Computed values

[r2SCAN+U] Mn1 O5 V2 (#63), evaluated at temperature T = 300 K: 3rd-order/2nd-order force ratio in percent for thermal displacements with classical statistics = 16, percentage of the inverse lifetime of heat-carrying phonons due to four-phonon collisions = 6, coherences' conductivity κ_C as a percentage of total lattice thermal conductivity = 5
[DFT (r2SCAN)] sodium ferrite (#33), (110) facet (remark: may be polar): surface energy σ = 1.05 J m-2
[hybrid DFT (HSE06)] Ce3 Cl4 Eu1 O4 (#25): maximum absolute site-projected moment within Eu spheres = 6.08 μ_B, maximum absolute site-projected moment within Ce spheres = 0.91 μ_B
[DFT (r2SCAN)] LaPd4Si12 (Im-3): intraband plasma frequency = 3.85 eV, v_F,rms = 4.31 ×10⁵ m/s, ρ_0 × λ = 16.1 ×10⁻¹⁶ Ω m²
[DFT (r2SCAN)] O6 Pt1 Sr2 Zn1 (#14): unsigned on-site spin magnetic moment (Pt, w/ SOC) = 0.46 μ_B, unsigned on-site spin magnetic moment (O, w/ SOC) = 0.14 μ_B, total m_s (with SOC) = 1.56 μB per formula unit
[DFT (r2SCAN)] AgInS2 (I41/amd): volume = 20.1 Å³ per atom; vs experiment: AgInS2 (R-3m): volume 19.76 Å³/atom (diffraction)
[DFT (r2SCAN)] Ni2 Sc6 Te1 (#71): total m_s (with SOC) = 0.50 μB per formula unit
[r2SCAN+U] strontium cobalt tungstate (#12): Sr-site V_zz = -2.68 ×10²¹ V/m², Sr quadrupolar asymmetry parameter η_Q = 0.59, magnitude of the Sr quadrupole coupling constant = 19.7 MHz, highest-frequency Sr NQR line = 3.19 MHz, Co-site V_zz = 10.4 ×10²¹ V/m², Co quadrupolar asymmetry parameter η_Q = 0.04
[DFT (r2SCAN)] Cr1 Ga4 Ru5 (#123): maximum ρλ over the transport axes = 57.3 ×10⁻¹⁶ Ω m²
[MN12-SX] Mg1 S3 Zn2 (#157): computed smallest valence-to-conduction band gap at the same k-point = 3.500 eV
[DFT (r2SCAN)] Ni6 V1 W1 (#25): ΔH_f = -0.14 eV per atom
[hybrid DFT (HSE06)] F6 O2 Rb2 (#1): computed bandgap = 2.85 eV
[PET-OMat-S (machine-learned potential)] Cd3 Mg1 O4 (#65), V(Mg)[0] defect, 32-atom cell, chemical potentials of the pure elements: ΔE_f = 6.35 eV
[r2SCAN+rVV10] Cr(100)/Pt2Si(101) interface: work of separation = 3.13 J m-2, minimum distance across the interface d_min = 2.44 Å, contact potential difference (CPD) = -1.23 eV
[r2SCAN+rVV10] Cu3Au(111)/CaTiO3(100): equilibrium interface separation d_eq = 2.00 Å
[DFT (r2SCAN)] Cu1 La8 Zn2 (#12): ΔH_f = -0.14 eV per atom
[DFT (r2SCAN)] Hf4CuIn (P4/mmm): magnitude of the In quadrupole coupling constant = 241 MHz, highest-frequency In NQR line = 40.2 MHz
[DFT (r2SCAN)] Sc3Pt2Ga9 (Immm): L* (CIELAB colour) = 80, a* (CIELAB colour) = 1, colour coordinate b* = 0.00, colour coordinate C* (CIELAB) = 1
[r2SCAN+rVV10] Pt2B(10-10)/Al(100) interface, coincidence cell 2: work of separation = 3.30 J m-2, minimum distance across the interface d_min = 2.16 Å, contact potential difference (CPD) = 1.16 eV
[DFT (r2SCAN)] Al4 Cu1 Sc5 (#123): net magnetic moment μ = 0.00 μ_B/atom
[revPBE] Ruddlesden–Popper Sr3Ti2O7: computed smallest valence-to-conduction band separation at the same k-point = 2.19 eV
[r2SCAN shifted to the HSE06 gap + SOC] Pb3I4Br2 (R-3m): computed onset–gap separation (E_onset − E_gap) = 0.25 eV, direct absorption edge (α = 10 μm⁻¹) = 2.86 eV, 589 nm absorption coefficient due to k-conserving transitions = 0.00 per μm, photovoltaic efficiency limit of a 0.5 μm film from direct optical transitions = 15.6 %
[r2SCAN+rVV10] Cs2NaScP2 (Ibam), at 300 K: κ_L,a = 1.7 W/(m·K), LTC along the b-axis = 0.95 W/(m·K), lattice thermal conductivity along [001] = 2.5 W/(m·K)
[DFT (r2SCAN)] Y6Ru2Bi (Immm): net magnetic moment μ = 0.05 μ_B/atom
[r2SCAN+U] Bi2FeTiO6 (P21/c): distance between the nearest titanium and oxygen atoms = 1.98 Å, distance between the nearest iron and oxygen atoms = 2.06 Å, distance between the nearest bismuth and oxygen atoms = 2.26 Å
[DFT (PBEsol)] Mo1 Ta7 (#166), +3.6% axial strain in the [1-100] direction: volume = 17.5 Å³ per atom
[DFT (r2SCAN)] In1 Pt2 Ti1 (#59): maximum ρλ over the transport axes = 19.5 ×10⁻¹⁶ Ω m²
[r2SCAN+U+rVV10 and HSE06] VO(SeO3)·H2O (#2): optical dielectric constant = 3.38, ε_0 − ε_∞ = 6.99, refraction index = 1.84, double refraction = 0.170, below-gap reflectance = 0.087, high-frequency polarizability α_∞ = 10.2 Å³ per formula unit
[DFT (r2SCAN)] La3CdAlS7 (P63), at 600 K: median mean free path of heat-carrying phonons = 23 nm, median velocity of the phonons responsible for heat conduction = 2.4 km/s, thermal-conductivity-weighted median phonon lifetime = 6.8 ps
[Boltzmann equation in r2SCAN, with B's mass set to 3] B1 Cu2 Ga1 S4 (#82), temperature: 300, mass of: B, mass: 3.0: Tr(κ_ph)/3 at room temperature from the phonon Boltzmann equation at the r2SCAN level, with one atomic species assigned a different mass = 6.97 W/(m·K), lattice thermal conductivity along the most conductive direction at room temperature (BTE, r2SCAN, atomic mass of one element changed) = 7.28 W/(m·K), lattice thermal conductivity along the least conductive direction at room temperature (BTE, r2SCAN, one element's atomic mass modified) = 6.81 W/(m·K), κ_L,max/κ_L,min at room temperature (r²SCAN, BTE, mass of one element modified) = 1.07, isotopically pure average lattice thermal conductivity at room temperature (r2SCAN, BTE, one element's mass changed) = 7.06 W/(m·K), mean fractional linewidth ⟨Γ/ω⟩ at room temperature from the phonon BTE (r2SCAN, one element assigned a different mass) = 1.90 %
[SevenNet-0 (machine-learned potential)] Ba1 Cu2 F2 S2 Sr1 (#99): volume = 18.3 Å³ per atom
[DFT (r2SCAN)] Rh6 Sc5 Zr1 (#65): distance between the nearest scandium and rhodium atoms = 2.78 Å, distance between the nearest zirconium and rhodium atoms = 2.78 Å